Calculated properties

When Ca7La2Y2O9 [I4/mmm] is calculated with r2SCAN, harmonic, at constant volume, the harmonic heat capacity at 298 K by r2SCAN is 430 J/(mol K).
When Mg2HgCdS4 [I-42m] is calculated with r2SCAN, harmonic, at constant volume, the harmonic heat capacity at 298 K by r2SCAN is 180.8 J/(mol K).
We ran r2SCAN, harmonic, at constant volume on ScPt5Si [P4/mmm] and found that its harmonic heat capacity at 298 K by r2SCAN is 163.8 J/(mol K).
We ran r2SCAN, harmonic, at constant volume on Sc3Ni2Os4 [I41/amd] and found that its harmonic heat capacity at 298 K by r2SCAN is 211.5 J/(mol K).
When Ca5Si2N6 [C2/m] is calculated with r2SCAN, harmonic, at constant volume, the harmonic heat capacity at 298 K by r2SCAN is 238 J/(mol K).
We ran r2SCAN, harmonic, at constant volume on PmAu5 [F-43m] and found that its harmonic heat capacity at 298 K by r2SCAN is 147.0 J/(mol K).
We ran r2SCAN, harmonic, at constant volume on L12 Ni3Ge [Pm-3m] (element: Ni) and found that its harmonic heat capacity at 298 K by r2SCAN is 92.4 J/(mol K).
When Sc4O5 [I4/m] is calculated with r2SCAN, harmonic, at constant volume, the harmonic heat capacity at 298 K by r2SCAN is 177.3 J/(mol K).
When TlCu3In6SiTe13 [P1] is calculated with r2SCAN+rVV10, harmonic, at constant volume, the harmonic heat capacity at 298 K by r2SCAN is 578 J/(mol K).
When HfIr2Zn [Fm-3m] is calculated with r2SCAN, harmonic, at constant volume, the harmonic heat capacity at 298 K by r2SCAN is 95.6 J/(mol K).
When K2AsH [Cmcm] is calculated with r2SCAN, harmonic, at constant volume, the harmonic heat capacity at 298 K by r2SCAN is 86.0 J/(mol K).
When ordered Mg0.4Cd0.6Se [I-4m2] is calculated with r2SCAN, harmonic, at constant volume, the harmonic heat capacity at 298 K by r2SCAN is 47.2 J/(mol K).
When TaNi2Se2 [Pnma] is calculated with r2SCAN+rVV10, harmonic, at constant volume, the harmonic heat capacity at 298 K by r2SCAN is 117.0 J/(mol K).
We ran r2SCAN, harmonic, at constant volume on HgIn14Ge6S28 [P-1] and found that its harmonic heat capacity at 298 K by r2SCAN is 1137 J/(mol K).
We ran r2SCAN, harmonic, at constant volume on LuOSe [C2/m] (element: Se) and found that its harmonic heat capacity at 298 K by r2SCAN is 66.0 J/(mol K).
When wurtzite lithium fluoride (LiF) is calculated with r2SCAN, harmonic, at constant volume, the harmonic heat capacity at 298 K by r2SCAN is 38.2 J/(mol K). Experiment gives LiF (Fm-3m) a heat capacity of 41.6 J/(mol K) (298.15 K, evaluated compilation).
We ran r2SCAN, harmonic, at constant volume on Ba5Al6O14 [Cmc21] and found that its harmonic heat capacity at 298 K by r2SCAN is 462 J/(mol K).
When LiInSi2O6 clinopyroxene is calculated with r2SCAN+rVV10, harmonic, at constant volume, the harmonic heat capacity at 298 K by r2SCAN is 164 J/(mol K).
When TiW4Si3 [I4/mcm] is calculated with r2SCAN, harmonic, at constant volume, the harmonic heat capacity at 298 K by r2SCAN is 175.2 J/(mol K).
When CsCdAs [P4/nmm] is calculated with r2SCAN+rVV10, harmonic, at constant volume, the harmonic heat capacity at 298 K by r2SCAN is 73.2 J/(mol K).
We ran r2SCAN+rVV10, harmonic, at constant volume on barium triselenide (BaSe3) [P-421m] and found that its harmonic heat capacity at 298 K by r2SCAN is 96.4 J/(mol K).
When As2TeSe2 [P21/c] is calculated with r2SCAN+rVV10, harmonic, at constant volume, the harmonic heat capacity at 298 K by r2SCAN is 119.0 J/(mol K).
We ran r2SCAN, harmonic, at constant volume on Mg3Sn [P63/mmc] and found that its harmonic heat capacity at 298 K by r2SCAN is 94.4 J/(mol K).
When LaIrGe [I41md] is calculated with r2SCAN, harmonic, at constant volume, the harmonic heat capacity at 298 K by r2SCAN is 72.3 J/(mol K).
We ran r2SCAN+rVV10, harmonic, at constant volume on monoclinic lutetium oxyfluoride (LuOF) (element: F) and found that its harmonic heat capacity at 298 K by r2SCAN is 61.5 J/(mol K).